HgPu(PO4)2 in No. 12 was studied in r²SCAN+U, where its m(Pu) equals 3.56 Bohr magnetons.
Within r²SCAN+U, FeGeIrO6 in P-31c is found to have a m(Fe) of 4.02 Bohr magnetons, a m(Ir) of -0.69 Bohr magnetons and a m(O) of -0.05 Bohr magnetons.
Within r2SCAN, NpAm2O6 in No. 164 is found to have a m(Np) of 2.21 Bohr magnetons and a m(Am) of 5.02 Bohr magnetons.
Zr2FeRh in P4/mmm was studied in r2SCAN, where its m(Zr) equals -0.26 Bohr magnetons, its m(Fe) equals 1.79 Bohr magnetons and its m(Rh) equals 0.05 Bohr magnetons.
Within r²SCAN+U, FeInCrF6 in C2 is found to have a m(Fe) of 3.50 Bohr magnetons and a m(Cr) of 2.42 Bohr magnetons.
Ta8Co in No. 139 was studied in r2SCAN, where its m(Co) equals 1.40 Bohr magnetons.
Within r2SCAN, Fe2Co2Ge in No. 166 is found to have a m(Fe) of 2.85 Bohr magnetons and a m(Co) of 1.65 Bohr magnetons.
Ni2MnRhO6 in R3 was studied in r²SCAN+U, where its m(Mn) equals 2.91 Bohr magnetons and its m(Rh) equals -0.34 Bohr magnetons.
ScFe4P2 in P42/mnm was studied in r2SCAN, where its m(Sc) equals -0.16 Bohr magnetons and its m(Fe) equals 2.61 Bohr magnetons.
Within r2SCAN, LuPa2O6 in No. 71 is found to have a m(Pa) of 0.39 Bohr magnetons.
SrCaBi in No. 129 was studied in r²SCAN+rVV10, where its m(Sr) equals 0.12 Bohr magnetons and its m(Ca) equals 0.23 Bohr magnetons.
SrZnNiF6 in P-31c was studied in r²SCAN+U, where its m(Ni) equals 1.75 Bohr magnetons and its m(F) equals 0.03 Bohr magnetons.
Within r²SCAN+U+rVV10, NaTlNiCl6 in P-31c is found to have a m(Ni) of 1.69 Bohr magnetons and a m(Cl) of 0.04 Bohr magnetons.
Within r²SCAN+U, AgCuF4 in I4/mcm is found to have a m(Ag) of 0.51 Bohr magnetons, a m(Cu) of -0.69 Bohr magnetons and a m(F) of 0.04 Bohr magnetons.
Within r2SCAN, CeRhC2 in No. 78 is found to have a m(Ce) of 0.91 Bohr magnetons and a m(Rh) of -0.03 Bohr magnetons. In experiments on it, the ordered moment is 0.682 μB (for Ce, a root mean square over the incommensurate structure, at 0.3 K, by neutron diffraction, on a powder).
Cu2MnGaSe4 in No. 82 was studied in r2SCAN, where its m(Mn) equals 4.10 Bohr magnetons and its m(Se) equals -0.05 Bohr magnetons.
Within r2SCAN, Ca3Co4Ga2 in No. 12 is found to have a m(Ga) of -0.05 Bohr magnetons.
BaMgTiF7 in No. 14 was studied in r²SCAN+U, where its m(Ti) equals 0.69 Bohr magnetons.
Within r2SCAN, V5MnRu2 in No. 139 is found to have a m(Mn) of 1.56 Bohr magnetons and a m(Ru) of 0.27 Bohr magnetons.
Within r²SCAN+U, Cs3LiPu2Br9 in No. 164 is found to have a m(Pu) of 5.17 Bohr magnetons.
Sc8RhAu2 in No. 12 was studied in r2SCAN, where its m(Rh) equals 0.04 Bohr magnetons.
Within r²SCAN+U, MgFeO3 in Pnma is found to have a m(Fe) of 3.48 Bohr magnetons.
NbCoPt6 in No. 12 was studied in r2SCAN, where its m(Co) equals 2.26 Bohr magnetons.
Within r2SCAN, BaCaGa in No. 129 is found to have a m(Ba) of 0.06 Bohr magnetons, a m(Ca) of 0.08 Bohr magnetons and a m(Ga) of 0.33 Bohr magnetons.
Ca2Cu2US5 in No. 12 was studied in r2SCAN, where its m(U) equals 1.93 Bohr magnetons.
Within r²SCAN+rVV10, Ni(NH3)4(SCN)2 in No. 12 is found to have a m(Ni) of 1.64 Bohr magnetons.
Within r2SCAN, La2MgRhO6 in No. 2 is found to have a m(Rh) of 0.51 Bohr magnetons.
Within r2SCAN, Mn2TiGe in No. 225 is found to have a m(Mn) of 3.16 Bohr magnetons, a m(Ti) of -1.19 Bohr magnetons and a m(Ge) of -0.05 Bohr magnetons.
Within r2SCAN, Nb2CrMn3 in No. 166 is found to have a m(Nb) of -0.29 Bohr magnetons, a m(Cr) of -1.82 Bohr magnetons and a m(Mn) of 2.45 Bohr magnetons.
Within r²SCAN+rVV10, YCl2 in No. 160 is found to have a m(Y) of 0.33 Bohr magnetons.
brannerite-type MnV2O6 was studied in r²SCAN+U, where its m(Mn) equals 4.10 Bohr magnetons and its m(V) equals 0.14 Bohr magnetons.
RbAmTe4 in No. 125 was studied in r²SCAN+rVV10, where its m(Am) equals 6.36 Bohr magnetons and its m(Te) equals -0.06 Bohr magnetons.